Simulation summary

| crystal | space group | case | lab value | functional | average volume per atom [Å3/atom] |
|---|---|---|---|---|---|
| rock-salt sodium fluoride | Fm-3m, cubic | at 3 GPa | NaF (Fm-3m) at ambient pressure: volume 12.44 Å³/atom (303 K, diffraction) | PBEsol | 11.7 |
| AsB2Sb | R3m, rhombohedral | -0.75% uniaxial strain along [0001] | - | RPBE | 16.4 |
| BiF4Rb | R-3m, rhombohedral | - | - | r2SCAN | 18.3 |
| Li3O8V5 | R-3m, rhombohedral | - | - | r2SCAN | 8.9 |
| Mn2CoNi | Pm-3m | - | - | r2SCAN | 12.0 |
| As4S10 | I-43m | no spin | - | r²SCAN+rVV10 | 37.4 |
| CaPbF6 (calcium hexafluoroplumbate(IV)) | Fm-3m, cubic | - | - | HSE06 | 20.1 |
| half-Heusler NiSiTi | - | - | NiSiTi (Pnma): volume 13.19 Å³/atom (diffraction) | PBE | 14.5 |